DFT results

Q: What does HSE06 give for BaTiMnAs2O (Pmmm) (remark: doubtful; without LO-TO splitting)?
A: The highest zone-center phonon frequency is 506 cm⁻¹.

Task: estimate the MACE-MPA-0 (machine-learned potential) result for In3Rh (Cmcm) (remark: without LO-TO splitting).
Answer: highest zone-center phonon frequency 157 cm⁻¹

Q: What does r2SCAN give for RhMgCsCl6 (P312) (remark: without LO-TO splitting)?
A: The highest zone-center phonon frequency is 334 cm⁻¹.

Q: What does GFN1-xTB (tight binding) give for rock-salt InN (+0.5% [111] uniaxial strain) (remark: without LO-TO splitting)?
A: The highest zone-center phonon frequency is 256 cm⁻¹.
In experiments on InN (F-43m), the highest zone-centre phonon is 457 cm⁻¹ (film, Raman scattering).

Task: estimate the SevenNet-l3i5 (machine-learned potential) result for PdCoZr4 (P4/mmm) (remark: without LO-TO splitting).
Answer: highest zone-center phonon frequency 222 cm⁻¹

Task: estimate the LDA result for MnPd2In (Fm-3m) (remark: without LO-TO splitting).
Answer: highest zone-center phonon frequency 195 cm⁻¹

Q: What does PBEsol give for Ru2MoTi3 (P4/mmm) (remark: without LO-TO splitting)?
A: The highest zone-center phonon frequency is 350 cm⁻¹.

Q: What does LDA give for ordered Sn0.1Ge0.3Si0.6 (Imm2) ((100)-plane biaxial strain: +3%) (remark: without LO-TO splitting)?
A: The highest zone-center phonon frequency is 462 cm⁻¹.

Q: What does r2SCAN give for InPdRuMg (F-43m) (-2.4% (111) biaxial strain, out-of-plane dimension fixed) (remark: without LO-TO splitting)?
A: The highest zone-center phonon frequency is 307 cm⁻¹.

Task: estimate the PET-OMAD-S (machine-learned potential) result for W2SrO6 (P-31m) (remark: without LO-TO splitting).
Answer: highest zone-center phonon frequency 635 cm⁻¹

Task: estimate the r2SCAN result for Al2AsP (P-4m2) (remark: without LO-TO splitting).
Answer: highest zone-center phonon frequency 417 cm⁻¹

Q: What does r2SCAN give for AlCmO3 (R-3c) (remark: without LO-TO splitting)?
A: The highest zone-center phonon frequency is 762 cm⁻¹.

Task: estimate the rVV10 result for Sn2Ge2Se3Te (Pm) (+1.5% uniaxial strain along [010]) (remark: without LO-TO splitting).
Answer: highest zone-center phonon frequency 190 cm⁻¹

Task: estimate the PBEsol result for Rh3Ca2As (R-3m) ((0001)-plane biaxial strain: +0.5%) (remark: without LO-TO splitting).
Answer: highest zone-center phonon frequency 272 cm⁻¹

Q: What does r2SCAN give for Ga3Sc2Y3O12 (Ia-3d) (remark: without LO-TO splitting)?
A: The highest zone-center phonon frequency is 738 cm⁻¹.

Q: What does r2SCAN+rVV10 give for BiYOS2 (P4/nmm) (remark: without LO-TO splitting)?
A: The highest zone-center phonon frequency is 530 cm⁻¹.

Q: What does PBEsol give for Au2IrAg3 (P4/mmm) (remark: without LO-TO splitting)?
A: The highest zone-center phonon frequency is 181 cm⁻¹.

Q: What does r2SCAN give for ZnRhMg (Amm2) ((100)-plane biaxial strain: +3%) (remark: without LO-TO splitting)?
A: The highest zone-center phonon frequency is 332 cm⁻¹.

Q: What does r2SCAN give for Ba2CaTe3 (P-3m1) (remark: without LO-TO splitting)?
A: The highest zone-center phonon frequency is 185 cm⁻¹.

Task: estimate the PBEsol result for InTi3N (Pm-3m) (+3% [001] uniaxial strain) (remark: without LO-TO splitting).
Answer: highest zone-center phonon frequency 624 cm⁻¹

Q: What does PBEsol give for ordered Na0.5Li0.5BeSb (P-3m1) (+1.2% [11-20] uniaxial strain) (remark: without LO-TO splitting)?
A: The highest zone-center phonon frequency is 476 cm⁻¹.

Q: What does PBEsol+U give for MnCs3O3 (P-1) (remark: without LO-TO splitting)?
A: The highest zone-center phonon frequency is 585 cm⁻¹.

Q: What does r2SCAN give for IrBa2O3 (Immm) (remark: without LO-TO splitting)?
A: The highest zone-center phonon frequency is 699 cm⁻¹.

Task: estimate the r2SCAN result for Ag2InAlSe4 (I-4) (remark: without LO-TO splitting).
Answer: highest zone-center phonon frequency 346 cm⁻¹